Computed values

| formula | symmetry | case | method | remark | result | measured |
|---|---|---|---|---|---|---|
| Mo5C2 | #15 | - | DFT (r2SCAN) | - | energy above hull 51 meV/atom; cohesive energy 6.26 eV/atom; states at Fermi level 0.60 per eV per atom; unenhanced Sommerfeld coefficient 9.87 mJ/(mol K²); density 9.23 g/cm³ | - |
| MgPdCuAg | F-43m | - | DFT (r2SCAN) | - | energy above hull 107 meV/atom; cohesive energy 3.40 eV/atom; states at Fermi level 0.32 per eV per atom; unenhanced Sommerfeld coefficient 3.04 mJ/(mol K²); density 8.35 g/cm³ | - |
| HfVFeNi | #99 | - | PBEsol+DMFT | - | electronic heat capacity coefficient γ 10.796 mJ/(mol K²) | - |
| Mg3HfTi2Ag6 | #65 | +2% uniaxial strain along [100] | PBEsol+DMFT | - | electronic heat capacity coefficient γ 42.25 mJ/(mol K²) | - |
| YMg3Ag2 | #12 | - | DFT (r2SCAN) | - | energy above hull 70 meV/atom; cohesive energy 2.65 eV/atom; states at Fermi level 0.57 per eV per atom; unenhanced Sommerfeld coefficient 7.98 mJ/(mol K²); density 4.64 g/cm³ | - |
| Fe4Pd5Ag | #123 | - | DFT (r2SCAN) | - | energy above hull 14 meV/atom; cohesive energy 4.31 eV/atom; states at Fermi level 0.66 per eV per atom; unenhanced Sommerfeld coefficient 15.5 mJ/(mol K²); density 10.1 g/cm³ | - |
| PtPdTe4 | #14 | - | PBEsol+DMFT | - | electronic heat capacity coefficient γ 4.158 mJ/(mol K²) | - |
| AuCr4S8 | F-43m | - | DFT (r2SCAN) | - | energy above hull 90 meV/atom; cohesive energy 3.90 eV/atom; states at Fermi level 0.45 per eV per atom; unenhanced Sommerfeld coefficient 13.7 mJ/(mol K²); density 4.53 g/cm³; formation energy with spin-orbit coupling -0.747 eV/atom | - |
| Cd2Ti3O8 | #12 | - | r2SCAN, harmonic, at constant volume | - | harmonic heat capacity at 298 K by r2SCAN 250 J/(mol K) | - |
| amorphous Ta63Al24La13 oxide | - | - | r2SCAN+rVV10 | a learned potential made the glass | vibrational entropy at 300 K 2.37 k_B per atom; zero-point energy 73.6 meV/atom | - |
| LaMg2Ga6 | #191 | - | DFT (r2SCAN) | - | energy above hull 107 meV/atom; cohesive energy 2.99 eV/atom; states at Fermi level 0.36 per eV per atom; unenhanced Sommerfeld coefficient 7.74 mJ/(mol K²); density 5.21 g/cm³ | - |
| Ta4CoB | #124 | - | DFT (r2SCAN) | - | energy above hull 60 meV/atom; cohesive energy 7.46 eV/atom; states at Fermi level 0.65 per eV per atom; unenhanced Sommerfeld coefficient 9.18 mJ/(mol K²); density 15.18 g/cm³; formation energy with spin-orbit coupling -0.350 eV/atom | - |
| double perovskite Sr2NiMoO6 | #87 | - | r2SCAN+U | - | isochoric heat capacity (50 K) 38 J/(mol K); isochoric heat capacity (100 K) 95 J/(mol K); isochoric heat capacity (200 K) 164 J/(mol K); isochoric heat capacity (298 K) 199 J/(mol K); isochoric heat capacity (600 K) 234 J/(mol K); isochoric heat capacity (1000 K) 243 J/(mol K) | heat capacity = 202.3 J/(mol K) (298.15 K, adiabatic calorimetry) |
| Ba4PI3 | #65 | - | r2SCAN+rVV10 | - | energy above hull 1 meV/atom; cohesive energy 3.76 eV/atom; states at Fermi level 0.40 per eV per atom; unenhanced Sommerfeld coefficient 7.60 mJ/(mol K²); density 4.93 g/cm³; formation energy with spin-orbit coupling -1.648 eV/atom | - |
| MgZn2As2 | P-3m1 | - | DFT (r2SCAN) | - | isochoric heat capacity (50 K) 42.5 J/(mol K); isochoric heat capacity (100 K) 86.5 J/(mol K); isochoric heat capacity (200 K) 112.5 J/(mol K); isochoric heat capacity (298 K) 119.0 J/(mol K); isochoric heat capacity (600 K) 123.5 J/(mol K); isochoric heat capacity (1000 K) 124.0 J/(mol K) | - |
| BaHg6 | #62 | - | DFT (r2SCAN) | - | energy above hull 0.0 meV/atom; cohesive energy 1.02 eV/atom; states at Fermi level 0.45 per eV per atom; unenhanced Sommerfeld coefficient 7.49 mJ/(mol K²); density 11.46 g/cm³; formation energy with spin-orbit coupling -0.357 eV/atom | - |
| BaMgPd | #63 | - | r2SCAN+rVV10 | - | energy above hull 51 meV/atom; cohesive energy 3.26 eV/atom; states at Fermi level 0.59 per eV per atom; unenhanced Sommerfeld coefficient 4.17 mJ/(mol K²); density 4.83 g/cm³ | - |
| Nd2Zr2O7 | Fd-3m | - | r2SCAN, quasi-harmonic to first order, at constant pressure, with the electrons' part, if any | - | heat capacity at constant pressure at 300 K by r2SCAN 227 J/(mol K) | heat capacity = 223.39 J/(mol K) (298 K) |
| Ti3CoPt | #11 | - | DFT (r2SCAN) | - | energy above hull 122 meV/atom; cohesive energy 5.42 eV/atom; states at Fermi level 0.66 per eV per atom; unenhanced Sommerfeld coefficient 7.75 mJ/(mol K²); density 8.78 g/cm³; formation energy with spin-orbit coupling -0.531 eV/atom | - |
| MnCrF4 | P21/c | - | r2SCAN+U | - | vibrational entropy (50 K) 12.6 J/(mol K); vibrational entropy (100 K) 44.4 J/(mol K); vibrational entropy (200 K) 107.4 J/(mol K); vibrational entropy (298 K) 156.0 J/(mol K); vibrational entropy (600 K) 252.6 J/(mol K); vibrational entropy (1000 K) 327.6 J/(mol K) | - |
| Ru3Si | Fm-3m | - | PBEsol+DMFT | - | electronic heat capacity coefficient γ 28.512 mJ/(mol K²) | - |
| Ca2RuAl3 | P63/mmc | - | DFT (r2SCAN) | - | energy above hull 48 meV/atom; cohesive energy 3.98 eV/atom; states at Fermi level 0.62 per eV per atom; unenhanced Sommerfeld coefficient 8.82 mJ/(mol K²); density 3.66 g/cm³ | - |
| Cs3Ag2PdCl9 | #164 | - | r2SCAN+rVV10 | - | energy above hull 4 meV/atom; cohesive energy 3.11 eV/atom; states at Fermi level 0.18 per eV per atom; unenhanced Sommerfeld coefficient 6.5 mJ/(mol K²); density 4.40 g/cm³ | - |
| Ac3Cu2AmO8 | P4mm | - | DFT (r2SCAN) | - | energy above hull 44 meV/atom; cohesive energy 5.84 eV/atom; states at Fermi level 0.30 per eV per atom; unenhanced Sommerfeld coefficient 9.9 mJ/(mol K²); density 9.35 g/cm³; formation energy with spin-orbit coupling -2.764 eV/atom | - |